aluminium nitride (-1.5% equibiaxial strain in (0001)) was studied in AM05, where its volume equals 10.3 Å³/atom. When unstrained AlN (P63mc) is measured, the volume is 10.43 Å³/atom (diffraction). Cr6ThO8 (Cmmm) was studied in HSE, where its magnetic moment equals 0.00 μB/atom. Sr2TiRuO6 (I4/m) (uniaxial strain ∥ [001]: +1.5%) was studied in GGA-PBEsol, where its mean transverse strain equals -0.441 %. LiInP2O7 (P21) was studied in HSE, where its calculated least direct gap equals 6.22 eV, its density equals 3.48 g/cm³ and its energy above competing phases equals -29 meV/atom. In the lab, it shows a density of 3.58 g/cm³ (monoclinic, calculated from lattice parameters). alpha-ditantalum carbide (P-3m1) was studied in GGA-PBE, where its density of states within about 0.2 eV of the Fermi level equals 0.236 states/eV per atom and its mean Fermi velocity equals 4.463 10⁵ m/s. Within r²SCAN, Na2LiSn (F-43m) is found to have a magnetic moment of 0.00 μB/atom. hexaboron monoxide (R-3m) was studied in r²SCAN, where its density equals 2.62 g/cm³, its energy above competing phases equals -40 meV/atom and its cohesive energy equals 6.43 eV/atom. When it is measured, the density is 2.64 g/cm³ (B4C type, powder). calcium metaborate (Ama2) (spin polarisation off) was studied in GGA-PBE, where its formation energy equals -2.67 eV/atom. Experimentally, CaB2O4 (orthorhombic, Pbcn) has a formation enthalpy of -2031 kJ/mol. Na2CaCdAs2 (Pmc21) was studied in r²SCAN, where its volume equals 23.5 Å³/atom. Within GGA-PBEsol, SiO2 (P6222) (+2.4% biaxial strain in the (0001) plane, other dimensions held) is found to have a mean in-plane stress, positive in tension of 6.447 GPa. Within GW (G0W0 from PBE), antifluorite Rb2Te (Fm-3m) is found to have a calculated band gap of 3.38 eV. Experimentally, Rb2Te (phase not stated) has a band gap of 3.3 eV. Within DFT-LDA, CsCl-type MgTl is found to have a density of states within about 0.4 eV of the Fermi level of 0.373 states/eV per atom. YFe2SiC (Cmcm) was studied in r²SCAN, where its density equals 5.89 g/cm³, its energy above competing phases equals -16 meV/atom, its cohesive energy equals 5.59 eV/atom and its states at Fermi level equals 0.35 per eV per atom. Within rSCAN, carbon (Fd-3m) is found to have a volume of 5.6 Å³/atom. When it is measured, the volume is 5.67 Å³/atom (293 K, diffraction). SnGe3O8 (Immm) was studied in HSE06@PBE, where its calculated band gap equals 3.00 eV. zinc aluminum selenide (Fd-3m) was studied in HSE, where its calculated band gap equals 2.50 eV. In experiments on ZnAl2Se4 (I-4), the band gap is 3.52 eV (13 K, optical energy gap). Within HSE06@PBE, KBr (Fm-3m) (on the lattice of KI) is found to have a calculated smallest direct gap of 5.088 eV. Measurements on unstrained KBr (Fm-3m) find a band gap of 7.4 eV. RbNi3AlO8 (R-3m) was studied in r2SCAN+rVV10, where its volume equals 13.8 Å³/atom. Na2Au3Si (R-3m) was studied in a learned potential, which relaxed it where DFT didn't, where its volume, as a learned potential alone relaxes it equals 18.29 Å³ per atom, its formation energy, as a learned potential alone relaxes it equals -0.207 eV per atom and its energy above rivals, as a learned potential alone relaxes it equals 12 meV per atom. BeZnS2 (P-4m2) was studied in DFT-LDA, where its lowest optical phonon at the zone centre (negative if imaginary) equals 148.7 cm⁻¹. Within PBE+rVV10L, VMoSi (F-43m) is found to have a density of states within about 0.2 eV of the Fermi level of 0.745 states/eV per atom, a mean Fermi velocity of 3.454 10⁵ m/s, a spin polarisation near the Fermi level of 2.75 % and a largest spin moment on one atom of 1.165 μB. Sr2CaO3 (P-3m1) (+2.4% biaxial strain in the (0001) plane, other dimensions held) was studied in GGA-PBE, where its static dielectric constant equals 24.9. A neutral N vacancy defect (VN) (site 2 of 4) in Zn2GeSiN4 (Pc) (32-atom simulation cell) was studied in PBEsol+D3(BJ), where its net spin moment of the cell equals 1 μB and its largest spin moment on one atom equals 0.069 μB. wurtzite carborundum (pressure: 4 GPa) was studied in GGA-PBEsol, where its shear modulus (Hill average) equals 187.4 GPa, its Young's modulus (Hill average) equals 445.4 GPa, its elastic constant C11 equals 524.8 GPa, its elastic constant C12 equals 125.5 GPa and its elastic constant C13 equals 68.74 GPa. Experimentally, SiC (alpha, P63mc) at ambient pressure has a shear modulus of 178 GPa (ceramic, 298 K, sintered, >98 wt% SiC, bulk density 3.14-3.18 g/cm3). Experimentally, SiC (α, P63mc) at ambient pressure has a Young's modulus of 483 GPa.